{"compound": "orthorhombic Mn2CoIn intermetallic", "space_group": "Imm2, #44", "system": "(011) surface plane, terminated by a half layer of Mn over Mn and Co and, on the other side, terminated by a half layer of Mn over In", "method": "r²SCAN", "γ_avg [J m⁻²]": 1.48, "azimuthally averaged mean surface stress (tensile > 0) [N/m]": 1.8}
{"compound": "C10H14Cl2N4O7P2", "space_group": "C2/c", "system": "C vacancy, site 8f at 0.12 0.17 0.4", "method": "r2SCAN+rVV10 with HSE06 band edges", "remark": "further charges may be stable", "zero-phonon transition energy for hole capture by the q = -1 defect [eV]": 2.50, "E_rel (h⁺ capture at q = -1) [eV]": 0.66, "mean phonon energy Eph for capture of a hole by the -1 charge state [meV]": 144, "classical activation energy for non-radiative capture of a hole by the defect with charge -1 [eV]": 1.29, "emission peak energy for radiative hole capture in charge state -1 [eV]": 1.84, "emission linewidth at 300 K for hole capture by the -1 charge state [eV]": 0.73}
{"compound": "orthorhombic YCu2In5 intermetallic", "space_group": "Immm, #71", "method": "r²SCAN", "main component Vzz of the EFG tensor at Y [×10²¹ V/m²]": 3.97, "yttrium electric field gradient (EFG) asymmetry parameter": 0.37, "main component Vzz of the EFG tensor at Cu [×10²¹ V/m²]": 0.86, "copper electric field gradient (EFG) asymmetry parameter": 0.18, "magnitude of the Cu quadrupole coupling constant [MHz]": 4.55, "highest ν_NQR(Cu) [MHz]": 2.29}
{"compound": "B11 TiAu", "system": "+1.6% uniaxial strain parallel to [001]", "method": "r²SCAN", "remark": "without LO-TO splitting", "ω_max(Γ) [1/cm]": 285}
{"compound": "rhombohedral sodium lithium plutonium bromide (Na2LiPuBr6)", "space_group": "R3, #146", "method": "r2SCAN+rVV10", "site-resolved magnetic moment (Pu) [μ_B]": 4.79}
{"compound": "1H-CaAlSi", "space_group": "P-6m2, #187", "system": "neutral Si monovacancy, in the silicon-rich limit", "method": "r²SCAN", "ΔEf without atomic relaxation [eV]": 2.17}
{"compound": "triclinic silver gold fluoride (AgAu2F8)", "space_group": "P-1, #2", "method": "HSE", "calculated electronic band gap [eV]": 2.25}
{"compound": "triclinic C5H5CoN5O3", "space_group": "P-1, #2", "method": "r2SCAN+rVV10", "hole effective mass along b [m₀]": 2.9}
{"compound": "rhombohedral cobalt indium tin sulfide (Co3InSnS2)", "space_group": "R-3m, #166", "system": "temperature: 600 K", "method": "r²SCAN", "median phonon mean free path for heat conduction [nm]": 6.3, "thermal-conductivity-weighted median phonon group velocity [km/s]": 2.5, "median phonon scattering time for heat-carrying modes [ps]": 2.8}
{"compound": "IrPd3Pt12", "space_group": "P4/mmm", "system": "193Ir Mössbauer spectrum", "method": "r²SCAN", "δ(Ir) relative to metallic Ir [mm/s]": -0.68}
{"compound": "trigonal IrPt2 intermetallic", "space_group": "P-3m1, #164", "system": "(10-10) surface plane, 12.0 Å thick film", "method": "GGA-PBEsol", "electronic DOS in a window of about ±0.2 eV centered on the Fermi energy [states/eV per atom]": 1.540}
{"compound": "tetragonal FePt2Be intermetallic", "space_group": "I4/mmm, #139", "system": "(114) surface plane", "method": "r²SCAN", "WF [eV]": 4.46}
{"compound": "CsBF4", "space_group": "Pnma", "system": "F vacancy, site 4c at 0.4 0.25 0.84", "method": "HSE", "trap level Et − Ev (+1/0) [eV]": 7.09, "trap depth Ec − Et (+1/0) [eV]": 2.95, "trap level Et − Ev (0/−1) [eV]": 8.93, "trap depth Ec − Et (0/−1) [eV]": 1.11}
{"compound": "monoclinic potassium sodium chromium bromide (K3Na3CrBr8)", "space_group": "C2/m, #12", "method": "HSE", "max. abs. magnetic moment per Cr atom (within atomic spheres) [μ_B]": 3.61}
{"compound": "orthorhombic calcium zinc antimonide (Ca2ZnSb2)", "space_group": "Cmc2_1, #36", "method": "r2SCAN+rVV10", "K/μ": 1.62, "P-wave velocity VP [km/s]": 3.96, "transverse sound velocity [km/s]": 2.31, "mean sound speed [km/s]": 2.56, "ΘD [K]": 252, "minimum lattice thermal conductivity [W/m-K]": 0.52}
{"compound": "orthorhombic CdC10N2H8I2", "space_group": "Cmmm, #65", "method": "r2SCAN+rVV10", "minimum H–C interatomic distance [Å]": 1.08, "minimum N–C interatomic distance [Å]": 1.34, "shortest C–C distance [Å]": 1.38, "minimum N–Cd interatomic distance [Å]": 2.35, "minimum Cd–I interatomic distance [Å]": 2.99}
{"compound": "PbFCl-type LaSeF", "space_group": "P4/nmm", "method": "r²SCAN", "formation energy from the elements [eV/atom]": -3.36}
{"compound": "rhombohedral NdZnPO", "space_group": "R-3m, #166", "method": "r²SCAN", "5d orbital population per Nd atom (occupied states)": 1.5, "normalized first moment of the occupied Nd 5d projected density of states about the VBM [eV]": -4.25, "3d orbital population per Zn atom (occupied states)": 10, "normalized first moment of the occupied Zn 3d projected density of states about the VBM [eV]": -7.26, "3p orbital population per P atom (occupied states)": 4.5, "normalized first moment of the occupied P 3p projected density of states about the VBM [eV]": -2.76}
{"compound": "Au8Mn3Cu", "space_group": "C2/m", "method": "HISS", "cell volume per atom [Å³ per atom]": 17.0}
{"compound": "tetragonal AuSbAs2", "space_group": "I-42d, #122", "method": "HSE", "cell volume per atom [Å³ per atom]": 26.9}
{"compound": "cubic H8N2ClF", "space_group": "F-43m, #216", "method": "WC", "formation energy from the elements [eV/atom]": -0.94}
{"compound": "rhombohedral barium hexafluorosilicate (01-12)", "space_group": "R-3m, #166", "system": "terminated by a half layer of F over 2 F and BaSi", "method": "r²SCAN", "surface energy [J m⁻²]": 0.58}
{"compound": "SC16 gallium arsenide", "method": "r²SCAN", "cell volume per atom [Å³ per atom]": 21.1, "experiment": "GaAs (F-43m): volume = 22.59 Å³/atom (diffraction)"}
{"compound": "trigonal calcium lanthanum zinc silicide (CaLaZn2Si2)", "space_group": "P-3m1, #164", "method": "r²SCAN", "main component Vzz of the EFG tensor at Si [×10²¹ V/m²]": -0.53, "silicon electric field gradient (EFG) asymmetry parameter": 0.00}
{"compound": "trigonal Ga2Al6N7P", "space_group": "P3m1, #156", "system": "substitutional Zn impurity at the Ga site (next to 1 N), Zn doping level: 25%", "method": "HISS", "electronic DOS in a window of about ±0.4 eV centered on the Fermi energy [states/eV per atom]": 0.031}
{"compound": "ScSbS3", "space_group": "P21/m", "method": "r2SCAN+rVV10 and r2SCAN", "electron Fröhlich parameter αe": 1.18, "polaron binding energy for electrons [meV]": 44, "conduction-band polaron mass [m₀]": 0.99, "Fröhlich α (holes)": 1.06, "Eb (hole polaron) [meV]": 39, "hole polaron effective mass [m₀]": 0.76}
{"compound": "C4H8Br2O2Zn", "space_group": "P21/c", "method": "r2SCAN+rVV10", "calculated electronic band gap [eV]": 5.00}
{"compound": "monoclinic magnesium vanadium iodide (MgVI4)", "space_group": "P2/m, #10", "system": "ultrathin sheet, 1 ML", "method": "rVV10", "net spin moment [μ_B/atom]": 0.50}
{"compound": "monoclinic rubidium potassium silver fluoride (Rb3K2AgF6)", "space_group": "C2/m, #12", "method": "r²SCAN", "electron effective mass [m₀]": 0.61}
{"compound": "rhombohedral indium gallium chromium oxide (In2GaCrO6)", "space_group": "R3, #146", "method": "r2SCAN+U", "E_hull [meV/atom]": 45, "D_calc [g/cm^3]": 6.76}
{"compound": "CsBrF", "space_group": "I4/mmm", "system": "(101) surface, ending in Cs over F", "method": "r2SCAN+rVV10", "surface energy [J m⁻²]": 0.29}
{"compound": "tetragonal magnesium zinc cobalt oxide (Mg6ZnCoO8)", "space_group": "P4/mmm, #123", "method": "HSE", "calculated electronic band gap [eV]": 4.29}